Simulation summary

La2CuNiO6 [R-3] by r²SCAN+U => theoretical band gap 0.00 eV
Al8Cu4YSi [I4/mmm, tetragonal] by DFT (r2SCAN) => unscreened plasma energy of free electrons 4.64 eV, least unscreened plasma energy over polarisations 3.32 eV, lowest plasmon 15.89 eV, sunlight absorbed by an opaque piece 39 %, daylight through a 10 nm film 23 %, width of hyperbolic range 0.00 eV
C7H7ClCoN2O4 [C2/c] by r²SCAN+rVV10 => other spins edge below the valence band top 0.45 eV, other spins edge above the conduction band bottom 1.47 eV
β-NaFeO2-type CdGeN2, temp. 300 K by DFT (r2SCAN) => frequency below which heat is carried (50%) 48 cm-1, frequency below which heat is carried (90%) 93 cm-1
CsTlMn2Cl6 [C2/c] by r²SCAN+U+rVV10 => mean spins with what they induce (Mn) 5 μB
CrTiP3O12 [P1, triclinic] by r²SCAN+U => density 2.93 g/cm³
Re3CsO6F10 [P-1, triclinic] by DFT (r2SCAN) => electrons per atom (filled shells, F 2p) 5.5, band centre from the valence band top (filled shells, F 2p) -2.64 eV
BiNbO4 [P2/c] by a learned potential, harmonic, on a structure that the potential relaxed and DFT didn't => lowest optical phonon at Γ (negative if imaginary) by a learned potential 55 cm⁻¹, highest phonon at Γ without the LO shift by a learned potential 750 cm⁻¹, lowest phonon among the waves that double the cell (negative if imaginary) by a learned potential 25 cm⁻¹, top of the phonon spectrum by a learned potential 833 cm⁻¹ [lab value: BiNbO4 (Pnna): highest zone-centre phonon 894 cm⁻¹ (powder, Raman scattering at room temperature)]
Tc5Si3 [I4/mcm, tetragonal] by DFT-PBEsol => net moment 0.00 μB per atom
TiCu2Al4 [R3m], Mo substituting for Ti, 1 in 4 by PET-OMAD-S (machine-learned potential) => substitution energy 0.08 eV
a-As–Te–Se–S (20 at.% As, 60 at.% Te, 7 at.% Se and 13 at.% S) by r²SCAN+rVV10 (remark: a learned potential made the glass; its conductivities tend to be high) => Cahill-Pohl minimum thermal conductivity at 300 K 0.24 W/(m K), Cahill-Pohl minimum thermal conductivity at high temperature 0.25 W/(m K), longitudinal speed of sound 2.20 km/s, transverse speed of sound 1.16 km/s
SnGaF4 [C2/m, monoclinic] by r²SCAN shifted to the HSE06 gap => refractive index at long wavelengths 1.75, electronic permittivity 3.08, refractive index at 589 nm 1.80, birefringence at long wavelengths 0.065, birefringence at 589 nm 0.077, Abbe number 22
ZnNa2GeO4 [Pmn2_1, orthorhombic] by hybrid DFT (HSE06) => volume 13.3 Å³ per atom [lab value: ZnNa2GeO4 (Pc): volume 13.26 Å³/atom (diffraction)]
C14H12Cl2Te2 [C2/c, monoclinic] by r²SCAN+rVV10 shifted to the HSE06 gap => refractive index at 589 nm (perpendicular to the ab plane) 1.92, refractive index at 589 nm (along b) 2.11, refractive index at 589 nm (along a) 2.14
Cs2Pb3 [C2/c] by DFT (r2SCAN) => electrons per atom (filled shells, Cs 5p) 5.9, band centre from the valence band top (filled shells, Cs 5p) -10.37 eV, electrons per atom (filled shells, Pb 6s) 1.7, band centre from the valence band top (filled shells, Pb 6s) -8.24 eV, electrons per atom (filled shells, Pb 6p) 2.7, band centre from the valence band top (filled shells, Pb 6p) -1.83 eV
SnPd2Ca2 [Immm, orthorhombic] by DFT (r2SCAN) => reflectance (450 nm) 46 %, reflectance (550 nm) 53 %, reflectance (633 nm) 59 %, reflectance (650 nm) 61 %